Computed values

Sc2CuGeO5 (P3m1, No. 156) by LDA => net spin moment 0.03 μB per atom
ZnPtTaO6 (P42nm, No. 102) by r2SCAN => d ln M/d ln V 0.41, inverse volume compressibility 205 GPa
Y2MoO6 (C2/c) by r2SCAN => volume 12.8 Å^3/atom [experimental value: volume = 12.70 Å³/atom (diffraction)]
La2InAlO6 (P21/c) by r2SCAN => high-frequency dielectric constant 4.38, lattice contribution to the permittivity ε_latt 18.9, index of refraction (n) 2.09, refractive index anisotropy (Δn) 0.034, below-bandgap Fresnel reflectance 0.125, α_el 15.8 Å³ per formula unit
CaBe2Ge2-type YIr2Si2 by r2SCAN (remark: metallic, and in good metals electrons carry most of the heat) => K/G 2.74, compressional wave velocity 5.22 km/s, shear wave velocity 2.58 km/s, Debye-averaged speed of sound 2.90 km/s, Debye temp. 339 K, minimum lattice thermal conductivity 0.89 W/(m K)
film of crystalline PtRh on a-Al2O3, with 7 interfacial O atoms per nm² by r2SCAN with HSE06 band edges (remark: a learned potential made the glass; doubtful) => Schottky barrier height for holes 1.828 eV
tetragonal YLF by r2SCAN+D3 => formation enthalpy -4.08 eV/atom
Sc3Pd2Ga9 (Immm, No. 71) by r2SCAN => CIELAB lightness 82, CIELAB a* 1, colour coordinate b* 4, C* 4